{"compound": "ThPd3", "space_group": "Pm-3m", "method": "DFT-PBE", "enthalpy of formation [eV per atom]": -0.9, "experiment": "ThPd3 (P63/mmc): formation enthalpy -344 kJ/mol (by high-temperature direct synthesis calorimetry)"}
{"compound": "CuGa2O4", "space_group": "Cmmm", "method": "DFT (r2SCAN)", "enthalpy of formation [eV per atom]": -1.3, "experiment": "CuGa2O4 (Fd-3m): formation enthalpy -1228 kJ/mol (298 K)"}